DFT results

a film of Cd(0001) on TaSi2(11−21) was studied in r2SCAN+rVV10, where its work of separation W_sep equals 1.71 J m-2, its angle of contact equals 0 deg and its metal–substrate distance equals 2.28 angstrom.
Within r2SCAN with HSE06 band edges, a film of Y3Si5 on 4H-SiC(000-1) (remark: this method failed its lab check) is found to have an n-type barrier height of 2.16 eV and a p-type barrier height of 0.98 eV.
Ba3SiO (Imma) (at 4.5 GPa) was studied in HSE, where its calculated direct band gap equals 0.253 eV.
YbPd (Pnma) was studied in r²SCAN, where its net magnetization equals 0.00 μ_B/atom.
Within r2SCAN + SOC, holes in SnTaF7 (P21/m) is found to have a thermopower at 900 K for a doping level of 1e+18 cm⁻³ of 825 μV K⁻¹, a thermopower at 900 K for a doping level of 1e+19 cm⁻³ of 626 μV K⁻¹, a thermopower at 900 K for a doping level of 1e+20 cm⁻³ of 428 μV K⁻¹ and a thermopower at 900 K for a doping level of 1e+21 cm⁻³ of 227 μV K⁻¹.
Y2Mo4O15 (P21/c) was studied in HSE, where its calculated E_gap equals 4.80 eV. Experimentally, it has an optical gap of 3.5 eV (roughly, from a Tauc plot for an indirect gap, at an unstated temperature, by diffuse reflectance, on a powder).
Al2Si2O7 (Fdd2) was studied in HSE, where its calculated minimum direct energy gap equals 7.01 eV.
Within DFT-LDA, the Se(As) defect in cobalt arsenic sulfide (CoAsS) (P213) (substitution level 1/8) (remark: doubtful: it includes the strain energy of another functional's geometry) is found to have an energy of substitution of 0.53 eV.
a film of RhSn2 on InGaP2(001) was studied in r2SCAN with HSE06 band edges (remark: this method failed its lab check), where its n-type barrier height equals 1.07 eV and its p-type barrier height equals 0.67 eV.
Within r2SCAN+rVV10, tetragonal BaNb7O9(001) on tetragonal CuAl2(110), coincidence cell 2 is found to have a work of separation W_sep of 1.52 J m-2, a shortest interatomic distance across the interface of 1.88 angstrom and a contact potential difference of -1.62 eV.
Ti2Ga (P63/mmc) (r²SCAN-relaxed geometry) was studied in RPA (remark: from hcp Ti), where its formation enthalpy equals -0.38 eV atom⁻¹. As measured, it has a formation enthalpy of -117 kJ/mol (powder, 298 K, direct synthesis calorimetry).
Within RPA, Rh2Si (Pnma) (r²SCAN-relaxed geometry) is found to have a formation enthalpy of -0.67 eV atom⁻¹.